| Crystal | Symmetry | Case | lab value | Method | Atomic volume [Å³ per atom] |
|---|---|---|---|---|---|
| tetragonal La2NiIr3P4 | P-4m2, #115 | - | - | r2SCAN meta-GGA | 16.9 |
| rhombohedral Li2HfCl6 | R-3, #148 | -2% axial strain in the [11-20] direction | - | PET-OMat-S+D3(BJ) (machine-learned potential) | 21.8 |
| rhombohedral Ca4IrO6 | R-3c, #167 | - | volume 12.59 Å³/atom (293 K, diffraction) | HSE06 hybrid DFT | 12.8 |
| monoclinic Pb2MgSnSe4 | P2/m, #10 | +2.25% axial strain in the [010] direction | - | CHGNet 0.3.0 (machine-learned potential) | 27.2 |
| monoclinic ScOI | P2_1/c, #14 | - | - | r2SCAN+rVV10 | 22.6 |
| Ag5Br5Cl2 | P-1 | - | - | r2SCAN+rVV10 | 24.4 |
| monoclinic ZnVF6 | C2/m, #12 | - | - | r2SCAN+U | 13.1 |
| tetragonal Li4Bi3 | P4/mmm, #123 | - | - | vdW-DF3-opt2 | 23.6 |
| TaMoAuAl5 | Pmm2 | - | - | DFT (PBEsol) | 15.4 |
| orthorhombic Al3Ge | Pmma, #51 | nonmagnetic calculation | - | r2SCAN meta-GGA | 17.7 |
| orthorhombic Al4AsSb3 | Amm2, #38 | - | - | r2SCAN meta-GGA | 27.8 |
| tetragonal RhBi4 | P4/nbm, #125 | - | - | DFT (PBEsol) | 26.5 |
| D022 VNi3 | - | - | volume 11.31 Å³/atom (diffraction) | HSE06 hybrid DFT | 10.8 |
| orthorhombic BaSrTa2O7 | Immm, #71 | - | volume 14.35 Å³/atom (diffraction) | r2SCAN meta-GGA | 14.4 |
| trigonal Ti2Ni3CuGa2 | P3m1, #156 | - | - | r2SCAN meta-GGA | 13.2 |
| tetragonal SrC2 | I4/mmm | - | volume 19.09 Å³/atom (diffraction) | HSE06+D3 | 18.4 |